Computed values

Formula	Space group	Method	Bulk modulus B [GPa]	experiment
WVC	I-4m2	PET-OMAD-S (machine-learned potential)	232	-
K₂NaTlBi₂	Ibam	r2SCAN+rVV10	18	-
Ru₂GeHf	P4/mmm	GGA-PBE	201	-
CoAl₃	P4/mmm	PET-OMAD-S (machine-learned potential)	108	-
norsethite barium magnesium carbonate	R-3m	r²SCAN	81	BaMg(CO3)2 (R-3c): bulk modulus 66.2 GPa (single crystal, single-crystal X-ray diffraction in a diamond-anvil cell)
HfRh3	Pm-3m	GGA-PBEsol	249	-
GdGaAl	P6₃/mmc	r²SCAN	72	-
TaAs (tantalum arsenide)	I4₁md	GGA-PBE	176	-